Calculated properties

With AM05, we obtain for Al₅AgTi₄ [P4/mmm, #123] ([001] axis strained uniaxially by +2.4%) a density of states within about 0.2 eV of the Fermi energy of 0.756 states/eV per atom.

With r2SCAN+rVV10, we obtain for a Ga₂InAg₃Se₆(110) slab [I4̄, #82] (terminated by Se over Ag₃Ga₃Se₄, from the bulk band edges) a surface ionization energy of 5.68 eV.

Calculations on PaPb₂Cl₈ [C2/m, #12] with r2SCAN+rVV10 shifted to the HSE06 gap yield a long-wavelength refractive index of 1.87, a high-frequency dielectric constant of 3.48, an optical constant n at 589 nm of 1.90, a birefringence Δn at long wavelengths of 0.092, a 589 nm birefringence of 0.099 and an Abbe no. of 31.

With DFT (PBEsol), we obtain for a freestanding sheet of PbFI (+2% in-plane uniaxial strain perpendicular to the shortest lattice vector) a mean nearest-neighbour distance of 2.796 Å, a thickness excluding van der Waals radii of 6.059 Å, a minimum first-shell distance around F of 2.523 Å, a maximum first-shell F–neighbour separation r_max of 2.556 Å and a transverse in-plane strain ε_trans of -0.466 %.

Calculations on Fe₅Ge₆Te₆ [P3̄m1, #164] with DFT (r2SCAN) (remark: the magnetic order is undecided) yield a largest atom-resolved magnetic moment of 2.86 μB, a saturation magnetization of 0.34 T, an absolute value of the spin polarization at EF of 4 % and an energy of the lowest non-ferromagnetic order relative to the ferromagnetic state of 0.0 meV per magnetic atom.

With HSE06+SOC, we obtain for p-type conduction in triclinic Na₄P₄O₁₂·4H₂O (remark: The holes are so heavy that they may hop rather than move in bands, which the calculation assumes) a S (900 K, doping 1e+18 cm⁻³) of 814 uV/K, a S (900 K, doping 1e+19 cm⁻³) of 616 uV/K, a S (900 K, doping 1e+20 cm⁻³) of 417 uV/K and a S (900 K, doping 1e+21 cm⁻³) of 218 uV/K.

Calculations on FeMgF₄ [Cmmm, #65] (300 K) with r2SCAN+U yield an intragrain lattice thermal conductivity along a for a grain size of 100 nm of 6.1 W m-1 K-1, a lattice thermal conductivity along the b axis within a single 100 nm grain of 6.9 W m-1 K-1 and a lattice contribution to the thermal conductivity along c within one grain of size 100 nm of 9.4 W m-1 K-1.

With DFT (r2SCAN), we obtain for Tl3Cu2O4 [C2/c] an effective mass of electrons of 1.70 mₑ.

Calculations on SnAl₃Y₄ [Pmm2, #25] with DFT (r2SCAN) yield a magnetic moment of 0.15 Bohr magnetons per atom.

With r2SCAN+rVV10, we obtain for CaP15 [P-1] a plasma frequency of 1.24 eV, a √⟨v_F²⟩ of 1.93 ×10⁵ m/s, an electrical resistivity times electron MFP of 70.4 ×10⁻¹⁶ Ω m², a smallest intraband plasma frequency of 0.88 eV, a largest principal plasma frequency of 1.62 eV and a product of bulk resistivity and mean free path (ρ0λ) along the optimal axis of 47.5 ×10⁻¹⁶ Ω m².

Calculations on MoGd₆O₁₂ [R3̄, #148] with DFT (r2SCAN) yield a paramagnetic Curie temperature θp of -25 K.

Calculations on the As_Si–V_Si center in 4H-carborundum with hybrid DFT (HSE06) (remark: As_Si–v_Si(0) can rearrange into a lower defect; As_Si–v_Si can rearrange into a lower defect; another spin is within 0.1 eV) yield a magnetic moment (q = 0) of 3 μB.

Calculations on SnRhMnO₆ [P4₂nm, #102] with PBEsol+U yield a high-frequency dielectric constant of 11.4, a lattice contribution to the static dielectric constant of 9.27, an optical refractive index of 3.37, an optical anisotropy Δn of 0.227, a below-bandgap Fresnel reflectance of 0.294 and an electronic polarisability of 17.7 Å³ per formula unit.

Experiment gives unstrained HgO (montroydite, Pnma) a band gap of 1.9 eV. With r2SCAN+D4, we obtain for mercury monoxide (HgO) [P3₂21, #154] ((101̄0) in-plane biaxial strain of -0.75%) a calculated band gap Eg of 1.71 eV.

Calculations on In₂SiPo [I4̄2d, #122] with HSE06+D3 yield a calculated band gap Eg of 0.53 eV.

As measured, unstrained InSe (P63/mmc) has a band gap of 1.27 eV (300 K, optical absorption). Calculations on β-indium(II) selenide [P6₃/mmc, #194] ([112̄0] axis strained uniaxially by +1%) with HSE06+D3 yield a calculated band gap Eg of 1.20 eV.

Calculations on Au₉AgCr₂ [P4/mmm, #123] with DFT (r2SCAN) yield a worst-axis resistivity scaling figure of merit ρ0 × λ of 16.4 ×10⁻¹⁶ Ω m² and a transport spin polarisation of -12 %.

Calculations on Al₅PtRu₄ [P4/mmm, #123] (in the Co₄PtAl₅ lattice) with PBEsol+DMFT yield a calculated band gap Eg of 0.00 eV.

With AM05, we obtain for Ga₃Sr₂ [Cmcm, #63] a density of states within about 0.4 eV of the Fermi energy of 0.598 states/eV per atom.

Calculations on CuMg14NiO16 [Pmmm] with hybrid DFT (HSE06) yield a calculated band gap Eg of 2.72 eV.

Calculations on CdLi₂SiTe₄ [I4̄2m, #121] with DFT (r2SCAN) (remark: doubtful) yield an effective mass of electrons of 0.26 mₑ.

Calculations on Na₂CsSbO₄ [I4̄2m, #121] with DFT (PBEsol) yield an effective mass of electrons of 0.43 mₑ.

Calculations on In₃Ir₂Mg₃ [P6̄2m, #189] with DFT (r2SCAN) yield an interband ε2 at 0.5 eV of 53, an interband ε2 at 0.75 eV of 65, an interband ε2 at 1 eV of 46, an interband ε2 at 1.25 eV of 52, an interband ε2 at 1.5 eV of 36 and an interband ε2 at 2 eV of 14.

Calculations on Co4CuAg [P4/mmm] (1 + 1 superlattice) with PBEsol+DMFT yield a largest long-lived d-shell local moment in the paramagnetic state of 1.032 μB, an instantaneous d-shell moment (maximum over sites) of 1.674 μB and a quasiparticle mass enhancement of 2.868.